Computed values

Sc4TiAu5 intermetallic (P4/mmm)
functional: r2SCAN meta-GGA
energy above the hull (EAH): 42 meV atom⁻¹
cohesive energy per atom: 4.55 eV/atom
total DOS at the Fermi energy: 0.61 per eV per atom
band-structure Sommerfeld coefficient γ_band: 14.4 mJ/(mol K²)
mass per unit volume: 10.62 g cm⁻³
E_form (SOC): -0.789 eV/atom

Ag3MnS4 (I-42m)
functional: r2SCAN meta-GGA
lattice vibrational entropy at 50 K: 70.4 J/(mol K)
lattice vibrational entropy at 100 K: 141.6 J/(mol K)
lattice vibrational entropy at 200 K: 246.4 J/(mol K)
lattice vibrational entropy at 298 K: 317.6 J/(mol K)
lattice vibrational entropy at 600 K: 452.0 J/(mol K)
lattice vibrational entropy at 1000 K: 552.0 J/(mol K)

MgVRh intermetallic (I4/mmm)
functional: r2SCAN meta-GGA
energy above the hull (EAH): 55 meV atom⁻¹
cohesive energy per atom: 4.32 eV/atom
total DOS at the Fermi energy: 0.41 per eV per atom
band-structure Sommerfeld coefficient γ_band: 2.94 mJ/(mol K²)
mass per unit volume: 5.99 g cm⁻³

manganese germanide Mn3Ge2 (R-3m), (10-11) surface, 4.2-Å-thick slab
functional: PBEsol+DMFT
coefficient of the T-linear term in the electronic heat capacity: 39.350 mJ/(mol K²)

hexagonal yttrium manganite (YMnO3) (P6_3cm)
functional: r²SCAN+U
lattice vibrational entropy at 50 K: 4.0 J/(mol K)
lattice vibrational entropy at 100 K: 19.0 J/(mol K)
lattice vibrational entropy at 200 K: 57.5 J/(mol K)
lattice vibrational entropy at 298 K: 92.5 J/(mol K)
lattice vibrational entropy at 600 K: 168.5 J/(mol K)
lattice vibrational entropy at 1000 K: 229.5 J/(mol K)

La4Ru2Pt (Cc)
functional: r2SCAN meta-GGA
energy above the hull (EAH): 43 meV atom⁻¹
cohesive energy per atom: 5.38 eV/atom
total DOS at the Fermi energy: 0.61 per eV per atom
band-structure Sommerfeld coefficient γ_band: 10.08 mJ/(mol K²)
mass per unit volume: 8.58 g cm⁻³
E_form (SOC): -0.507 eV/atom

amorphous Ge28Se55Te17
functional: r²SCAN+rVV10
remark: a learned potential made the glass
phonon entropy at 300 K: 5.02 k_B per atom
zero-point energy: 26.6 meV atom⁻¹

hafnium tantalum vanadium carbide HfTaVC2 (R3m)
functional: PBEsol+DMFT
coefficient of the T-linear term in the electronic heat capacity: 6.625 mJ/(mol K²)

praseodymium nickel germanide PrNiGe2 (Cmcm), (001) surface, 4.2-Å-thick slab
functional: PBEsol+DMFT
coefficient of the T-linear term in the electronic heat capacity: 9.096 mJ/(mol K²)

HfZr2Ni2AuZn3 (Amm2)
functional: r2SCAN meta-GGA
energy above the hull (EAH): 5 meV atom⁻¹
cohesive energy per atom: 4.35 eV/atom
total DOS at the Fermi energy: 0.56 per eV per atom
band-structure Sommerfeld coefficient γ_band: 11.88 mJ/(mol K²)
mass per unit volume: 9.91 g cm⁻³
E_form (SOC): -0.480 eV/atom

InGa3O6 (C2/c)
functional: PET-MAD, harmonic, on a structure that the potential relaxed and DFT didn't
MLIP ratio of the top to the bottom of the first phonon gap (1 if gapless): 1
EZP (ML potential): 69.6 meV atom⁻¹
vibrational entropy at 298 K from a machine-learning potential: 184 J/(mol K)

lanthanum iron silicide LaFeSi3 (Fmm2)
functional: PBEsol+DMFT
coefficient of the T-linear term in the electronic heat capacity: 5.695 mJ/(mol K²)

Ba2AgP (R-3m)
functional: r²SCAN+rVV10
lattice vibrational entropy at 50 K: 44.8 J/(mol K)
lattice vibrational entropy at 100 K: 94.0 J/(mol K)
lattice vibrational entropy at 200 K: 156.0 J/(mol K)
lattice vibrational entropy at 298 K: 194.4 J/(mol K)
lattice vibrational entropy at 600 K: 263.2 J/(mol K)
lattice vibrational entropy at 1000 K: 314.0 J/(mol K)

calcium indium nitride CaInN (P4/nmm)
functional: PET-OMAD-S (machine-learned potential)
298.15 K entropy: 87.27 J/(mol K)

YPtIn2 intermetallic (Cmcm)
functional: r2SCAN meta-GGA
energy above the hull (EAH): 0.0 meV atom⁻¹
cohesive energy per atom: 4.54 eV/atom
total DOS at the Fermi energy: 0.36 per eV per atom
band-structure Sommerfeld coefficient γ_band: 3.44 mJ/(mol K²)
mass per unit volume: 9.70 g cm⁻³
E_form (SOC): -0.881 eV/atom

indium phosphide (InP) (P4_2/mnm)
functional: r2SCAN meta-GGA
lowest Γ-point phonon frequency excluding acoustic modes (imaginary reported as negative): 18.00 1/cm
coefficient of linear expansion at 300 K averaged over the three principal axes: 4.344 10⁻⁶/K
Grüneisen coefficient at a temperature of 300 K: 0.585
heat capacity at 300 K under constant pressure: 45.38 J/(mol K)
298.15 K entropy: 64.58 J/(mol K)
measured: InP (F-43m): Grüneisen parameter = 0.6 (high-temperature value, thermal expansion), standard entropy = 59.8 J/(mol K) (298.15 K, evaluated compilation); InP (cubic, F-43m): heat capacity = 45.4 J/(mol K) (300 K); InP (zincblende, F-43m): linear thermal expansion coefficient = 4.5 10⁻⁶/K (298 K)